Q: What cell volume has been measured for C3H5NBr (P-1, Z = 2, 100 K, diffraction)?
A: 213.2 Å³, or 10.66 Å³ per atom.

Q: What cell volume has been measured for CsCu2Cl3 (Cmcm, Z = 4, diffraction)?
A: 632.5 Å³, or 26.35 Å³ per atom.

Task: give the experimental result for BaF2 (Fm-3m, 12 atoms per cell).
Answer: cell volume 237.2 Å³, or 19.76 Å³ per atom

Task: give the experimental result for Y2O3 (bixbyite, Ia-3, Z = 16).
Answer: cell volume 1193 Å³, or 14.92 Å³ per atom

Q: What cell volume has been measured for GdPd2Ge2 (CeAl2Ga2 type, I4/mmm, Z = 2)?
A: 181.7 Å³, or 18.17 Å³ per atom.

Task: give the experimental result for TiSe (Pnma, 8 atoms per cell, diffraction).
Answer: cell volume 140.5 Å³, or 17.56 Å³ per atom

Q: What cell volume has been measured for Te2Os (Pa-3, 12 atoms per cell, diffraction)?
A: 257.3 Å³, or 21.44 Å³ per atom.

Q: What cell volume has been measured for Ti2ReB2 (P4/mbm, Z = 2, diffraction)?
A: 110.9 Å³, or 11.09 Å³ per atom.

Task: give the experimental result for Mo3Pt (Pm-3n, 8 atoms per cell, diffraction).
Answer: cell volume 124 Å³, or 15.50 Å³ per atom

Q: What cell volume has been measured for C7H8S2 (P-1, Z = 4, 293 K, diffraction)?
A: 715.1 Å³, or 10.52 Å³ per atom.

Q: What cell volume has been measured for CaMnSn (P4/nmm, 6 atoms per cell, diffraction)?
A: 150.8 Å³, or 25.13 Å³ per atom.

Q: What cell volume has been measured for K3NaCr2O8 (P-3m1, Z = 1, X-ray diffraction)?
A: 223.4 Å³, or 15.96 Å³ per atom.

Task: give the experimental result for HoGeAu (P63mc, 6 atoms per cell, diffraction).
Answer: cell volume 121.3 Å³, or 20.22 Å³ per atom

Task: give the experimental result for RhSi (P213, 8 atoms per cell, powder).
Answer: cell volume 102.3 Å³, or 12.78 Å³ per atom

Q: What cell volume has been measured for VO (NaCl type, Fm-3m, 8 atoms per cell, 1073 K, defect or distorted structure)?
A: 67.02 Å³, or 8.38 Å³ per atom.

Q: What cell volume has been measured for ZrSiO4 (zircon, I41/amd, Z = 4)?
A: 256.7 Å³, or 10.70 Å³ per atom.

Task: give the experimental result for BaVO3 (P-3m1, Z = 5, powder, Guinier XRD).
Answer: cell volume 318.6 Å³, or 12.74 Å³ per atom

Task: give the experimental result for C8H4ClCuN2O (P-1, Z = 2, 291 K, diffraction).
Answer: cell volume 367.1 Å³, or 10.80 Å³ per atom

Task: give the experimental result for NaSi (C2/c, 32 atoms per cell, 293 K, diffraction).
Answer: cell volume 775.3 Å³, or 24.23 Å³ per atom

Task: give the experimental result for LaAlO3 (ideal cubic perovskite, Pm-3m, 5 atoms per cell).
Answer: cell volume 55.66 Å³, or 11.13 Å³ per atom

Q: What cell volume has been measured for Ca2HN (Fd-3m, Z = 16, 295 K, X-ray powder diffraction)?
A: 1042 Å³, or 16.28 Å³ per atom.

Q: What cell volume has been measured for MnSm3AlS7 (P63, Z = 2)?
A: 506.4 Å³, or 21.10 Å³ per atom.

Task: give the experimental result for Y6NiI10 (P-1, Z = 1, 293 K, diffraction).
Answer: cell volume 613.1 Å³, or 36.06 Å³ per atom

Task: give the experimental result for Th3Bi4 (D7_3, I-43d, 28 atoms per cell).
Answer: cell volume 873.4 Å³, or 31.19 Å³ per atom